## LiTaSe3 (C2)
r2SCAN meta-GGA results
electronic band gap at the r2SCAN level without SOC: 0.73 eV

## MgGaRhO4 (P4122, No. 91)
r2SCAN meta-GGA results
electronic band gap at the r2SCAN level without SOC: 1.59 eV

## C13H11N3O5 (P21, No. 4)
r2SCAN meta-GGA results
electronic band gap at the r2SCAN level without SOC: 2.41 eV

## Ag2MgSnS4 (I-4)
r2SCAN meta-GGA results
electronic band gap at the r2SCAN level without SOC: 1.27 eV

## KTaSBr4 (C2, No. 5)
r2SCAN meta-GGA results
electronic band gap at the r2SCAN level without SOC: 2.19 eV

## Cd2UWO8 (Cmmm, No. 65)
r2SCAN meta-GGA results
electronic band gap at the r2SCAN level without SOC: 1.84 eV

## C11H13N5O4 (P21, No. 4)
r2SCAN meta-GGA results
electronic band gap at the r2SCAN level without SOC: 3.77 eV

## W(PO4)2 (P-3m1)
r2SCAN meta-GGA results
electronic band gap at the r2SCAN level without SOC: 2.14 eV

## Ag2TiSnS4 (Pmn21, No. 31)
r2SCAN meta-GGA results
electronic band gap at the r2SCAN level without SOC: 1.34 eV

## KMg(NH)(NH2) (Pnma, No. 62)
r2SCAN meta-GGA results
electronic band gap at the r2SCAN level without SOC: 2.34 eV

## Li2AlH5 (Cmcm)
r2SCAN meta-GGA results
electronic band gap at the r2SCAN level without SOC: 3.52 eV

## AsPoBr (P3m1, No. 156)
r2SCAN meta-GGA results
electronic band gap at the r2SCAN level without SOC: 0.32 eV

## hexagonal LiBH4 (P63mc)
r2SCAN meta-GGA results
electronic band gap at the r2SCAN level without SOC: 7.31 eV

## Cd2TeSe (R3m)
r2SCAN meta-GGA results
electronic band gap at the r2SCAN level without SOC: 0.67 eV

## hexagonal LiIO3
r2SCAN meta-GGA results
electronic band gap at the r2SCAN level without SOC: 4.26 eV
experimental value: band gap = 4.37 eV (room-temperature experimental gap)

## KAu(SO4)2 (P-1)
r2SCAN meta-GGA results
electronic band gap at the r2SCAN level without SOC: 2.20 eV

## half-Heusler HfPtSn
r2SCAN meta-GGA results
electronic band gap at the r2SCAN level without SOC: 1.05 eV

## LiScP2S6 (P-31c)
r2SCAN meta-GGA results
electronic band gap at the r2SCAN level without SOC: 2.35 eV

## Cs2GeOSeS (C2/m, No. 12)
r2SCAN meta-GGA results
electronic band gap at the r2SCAN level without SOC: 3.02 eV

## V2CoRhGe2 (Pm, No. 6)
r2SCAN meta-GGA results
electronic band gap at the r2SCAN level without SOC: 0.61 eV

## Zn(BF4)2 (C2/c, No. 15)
r2SCAN meta-GGA results
electronic band gap at the r2SCAN level without SOC: 7.19 eV

## SrCu2Se2 (I4/mmm, No. 139)
r2SCAN meta-GGA results
electronic band gap at the r2SCAN level without SOC: 1.22 eV

## Na2SnF4 (C2/c)
r2SCAN meta-GGA results
electronic band gap at the r2SCAN level without SOC: 4.65 eV

## YCuMo2O8 (P1, No. 1)
r2SCAN meta-GGA results
electronic band gap at the r2SCAN level without SOC: 0.89 eV

## C20H10La2O18 (P-1, No. 2)
r2SCAN meta-GGA results
electronic band gap at the r2SCAN level without SOC: 2.84 eV

## La3AcO4Cl4 (Pmm2, No. 25)
r2SCAN meta-GGA results
electronic band gap at the r2SCAN level without SOC: 4.60 eV

## Tl4Ra3O9 (R32)
r2SCAN meta-GGA results
electronic band gap at the r2SCAN level without SOC: 0.07 eV

## FrAlTe2 (C2/c, No. 15)
r2SCAN meta-GGA results
electronic band gap at the r2SCAN level without SOC: 2.36 eV

## RbTcF8 (P4/nmm, No. 129)
r2SCAN meta-GGA results
electronic band gap at the r2SCAN level without SOC: 1.21 eV

## C2H6N2O2 (P21/c, No. 14)
r2SCAN meta-GGA results
electronic band gap at the r2SCAN level without SOC: 5.32 eV

## ordered Cd0.2Zn0.8O (I-4m2, No. 119)
r2SCAN meta-GGA results
electronic band gap at the r2SCAN level without SOC: 0.72 eV

## Fr2RbScI6 (Fm-3m)
r2SCAN meta-GGA results
electronic band gap at the r2SCAN level without SOC: 2.79 eV